* fcc Co (110) surface, terminated by a half layer of Co, with Co beneath: r2SCAN work function 4.61 eV [experiment: Co (fcc, Fm-3m): work function 5 eV]
* Rh5Sr8 (110) surface [Pm-3m, cubic], Sr4Rh3-terminated, with Sr4Rh2 beneath: r2SCAN work function 2.82 eV
* As2MoSc6 (10-10) surface [P-62m, hexagonal], slab thickness = 12.6 Å: PBEsol work function 2.94 eV
* CaIn4Zn, thin (110)-oriented layer, thickness: approx. 13 Å, indexing: ordered cell: GAM work function 3.49 eV
* monoclinic FeGe (311) surface: r2SCAN work function 4.41 eV
* IrPtRh2 (11-20) surface [R-3m, rhombohedral], slab thickness = 5.4 Å: vdW-DF-cx work function 4.85 eV
* La2Pt2In [P4/mbm], (100) surface, 7.8 Å film: HSE06 work function 2.59 eV
* LaMg4Pd (100) surface [Pmma, orthorhombic], Mg-terminated, with Mg and Mg beneath: r2SCAN work function 3.47 eV
* fluorite-type CoSi2 [Fm-3m], (110) surface, no spin: PBEsol work function 4.95 eV [experiment: CoSi2 (Fm-3m): work function 4.77 eV (photoemission in ultrahigh vacuum)]
* AsCrLaO (001) surface [P4/nmm, tetragonal], La-terminated, with 2 O beneath: r2SCAN work function 3.15 eV
* Ba2In4Pd5 (001) surface [Fmmm, orthorhombic], terminated by 2 Pd, with Ba beneath: r2SCAN work function 3.92 eV
* hexagonal Mn5Si3 [P63/mcm], (10-11) surface, ending in MnSi over MnSi and MnSi: r2SCAN work function 4.37 eV
* AcBeSi [P63/mmc], (10-13) surface: r2SCAN work function 3.03 eV
* Fe3Ir4 (001) surface [I4/mmm, tetragonal]: r2SCAN work function 5.25 eV
* C3V2Zr2 (201) surface [C2/m, monoclinic]: r2SCAN work function 3.71 eV
* C3Ta2Ti (103) surface [Immm, orthorhombic], C3Ta2Ti-terminated, with C3Ta2Ti beneath: r2SCAN work function 3.55 eV
* AuGdSn (10-10) surface [P6_3mc, hexagonal], slab thickness = 12.1 Å: HSE06 work function 4.75 eV
* Mn2Be [I4/mcm], (100) surface: r2SCAN work function 3.70 eV
* B2 CuPd (110) surface [Pm-3m, cubic]: r2SCAN work function 5.03 eV
* Pb2Pt (100) surface [I4/mcm, tetragonal], slab thickness = 7.0 Å: HSE06 work function 3.46 eV
* Nb4O12Sr3 (110) surface [Im-3, cubic], terminated by a half layer of O, with O beneath: r2SCAN work function 3.00 eV
* Ag2CuMg (100) surface [I-4m2, tetragonal], slab thickness = 5.9 Å: r²SCAN+rVV10 work function 4.11 eV
* Co4Ge4MgMo3 (101) surface [I-42m, tetragonal], non-spin-polarized: r²SCAN+rVV10 work function 4.36 eV
* Mo5V4 (110) surface [I4/mmm, tetragonal], slab thickness = 6.5 Å: r2SCAN work function 4.74 eV